First-principles data

1. Ba2PdHfO6 [Fm-3m], neutral O vacancy: r2SCAN+rVV10 net moment change per monovacancy (ΔM_vac) 0.00 μ_B
2. UCr4C4 [I4/m]: r2SCAN (remark: metallic, and in good metals electrons carry most of the heat) K/G 1.59, longitudinal sound velocity 6.42 km s⁻¹, speed of sound (transverse waves) 3.76 km s⁻¹, Debye sound velocity v_D 4.16 km s⁻¹, T_D 560 K, κ_L,min 1.6 W/mK
3. carlinite (Tl2S): r2SCAN+rVV10 volume 28.9 Å3/atom [measured: volume = 28.91 Å³/atom (diffraction)]
4. K3BS3 [P21/c]: r2SCAN+rVV10 centroid of the K-projected phonon DOS 113 1/cm, centroid of the B-projected phonon DOS 620 1/cm, centroid of the S-projected phonon DOS 214 1/cm
5. Ba4PtAu2 [C2/m]: r2SCAN unscreened Drude plasma energy 2.10 eV, smallest principal Drude plasma energy ħω_p 1.89 eV, lowest plasmon energy 2.52 eV, width of the transparency window above the plasmon 0.00 eV, quasi-static Q_LSPR (−ε_1/ε_2) at 633 nm 0.67, solar energy absorption of an opaque layer 51 %
6. LaFeIn [C2/m, No. 12]: r2SCAN NN Fe–Fe separation 2.50 Å, nearest-neighbour bond length d(Fe–In) 2.70 Å, nearest-neighbour bond length d(La–Fe) 2.80 Å
7. Nb9PdAs7 [P-6, No. 174], (21-30) face, top layer NbAs (out of Nb2As), then As: r2SCAN workfunction 4.05 eV
8. non-crystalline Zr31.9Lu1.7O66.4: r2SCAN with HSE06's shift (remark: a learned potential made the glass) calculated Tauc-plot optical bandgap 5.162 eV, refractive index at 633 nm 2.171
9. La2Sb [Pnma, No. 62], (100) face, 10.3 Å film: PBEsol mean density of states in a window of roughly ±0.2 eV centred on E_F 1.380 states/eV per atom
10. Zr2Si [P4/nmm, No. 129]: PBEsol bulk modulus 129 GPa
11. InMoO3 [P-1, No. 2], (011) face: r2SCAN E_vac − E_VBM 4.69 eV
12. Cd4Al6O12Te [I-43m]: r2SCAN (remark: without LO-TO splitting) highest optical phonon frequency at Γ 874 1/cm
13. YSc2SnC [P4/mmm, No. 123]: r2SCAN (remark: metallic, and in good metals electrons carry most of the heat) K/G 1.26, longitudinal sound velocity 6.32 km s⁻¹, speed of sound (transverse waves) 3.93 km s⁻¹, Debye sound velocity v_D 4.33 km s⁻¹, T_D 473 K, κ_L,min 1.1 W/mK
14. Tl2PbCr2O8 [R-3m], electrons: HSE06 with spin–orbit coupling maximum PF/τ at 300 K 7.7 ×10¹⁰ W/(m K² s), maximum PF/τ at 600 K 15 ×10¹⁰ W/(m K² s), maximum PF/τ at 900 K 23 ×10¹⁰ W/(m K² s)
15. Sc4Ni3Pt [R-3m]: r2SCAN Sc 3d PDOS at E_F (states/eV/Sc atom) 0.55, Ni 3d PDOS at E_F (states/eV/Ni atom) 0.53, Pt 5d PDOS at E_F (states/eV/Pt atom) 0.18
16. Li2TlGaTe4 [I-4, No. 82], +1% uniaxial strain along [001]: PBEsol total energy per atom referenced to zero strain 0.189 meV atom⁻¹, uniaxial normal stress (compression negative) 0.197 GPa
17. Ba2Ag5BiS6 [C2/m, No. 12]: r2SCAN (remark: has imaginary modes) ε_∞ 7.62, refractive index n 2.76, birefringence 0.251, sub-bandgap reflectance 0.219, electronic dipole polarizability 54.5 Å³ per formula unit, wavenumber of the highest-lying longitudinal polar phonon 330 1/cm
18. Na3Sr2UTe6 [C2/m, No. 12]: r2SCAN+rVV10 largest local spin moment inside an integration sphere 1.71 μ_B
19. ZnGeAsP [Cc], interstitial H, in the growth that favours it most: r2SCAN with HSE06 band edges E_f(q = +1, E_F = E_VBM) 1.07 eV, E_f(q = 0, E_F = E_VBM) 2.56 eV, E_f(q = -1, E_F = E_VBM) 2.97 eV
20. Mn3Fe3Pt2Ni2 [P4mm, No. 99]: HSE06 (remark: doubtful: it relaxed to a cell whose proportions differ from the given one's by over 8%) formation enthalpy -0.38 eV atom⁻¹
21. K2GeAs2 [Ibam, No. 72]: r2SCAN+rVV10 hole eff. mass (c direction) 0.55 m₀, m_h* along b 2.2 m₀, m*_h,a 6.4 m₀
22. Sr4PdPt3 [Pmm2, No. 25]: r2SCAN optical dielectric constant (real part, 633 nm) 3.2, dielectric loss factor ε″ at 633 nm wavelength 12
23. L12 CrNi3: WC mean density of states in a window of roughly ±0.2 eV centred on E_F 1.126 states/eV per atom, mean magnitude of the group velocity on the Fermi surface 2.193 10⁵ m/s, spin polarization near the Fermi level 75.96 %, largest on-site spin moment 1.992 μ_B
24. C7H3NO6U [P21/c]: r2SCAN+rVV10 E_hull 199 meV atom⁻¹, cohesive energy per atom 5.94 eV atom⁻¹, density 3.12 g cm⁻³, DFT+SOC formation energy -1.011 eV atom⁻¹